First-principles data

* delafossite AgInO2 (R-3m), using the r²SCAN-relaxed structure: CAM-B3LYP theoretical lowest direct bandgap 5.62 eV [experiment: smallest direct gap 3.0 eV (3-layer polytype, powder, diffuse reflectance)]
* YHf2Pt2 (I4/mmm): DFT-r2SCAN (remark: metallic, and in good metals electrons carry most of the heat) ratio of bulk to shear moduli (K/G) 3.02, speed of longitudinal sound waves 3.95 km/s, transverse sound velocity 1.89 km/s, average acoustic velocity 2.13 km/s, Debye temperature 225 K, minimum phonon thermal conductivity 0.54 W/mK
* Sr2Fe2F10·H2O (Cmce): r2SCAN+U magnetic transition temperature (MFA) 161 K, Weiss constant θ -83 K, energy width of the spin-wave spectrum 17 meV
* Li7TaO6 (R3), v_Li defect, 9b (0.02 0.73 0.56), allowed μi giving the lowest defect E_form: r2SCAN with HSE06 band edges (remark: further charges may be stable) formation energy in the 0 charge state with the Fermi level at the valence band maximum 1.23 eV, formation energy in the -1 charge state with the Fermi level at the valence band maximum 2.68 eV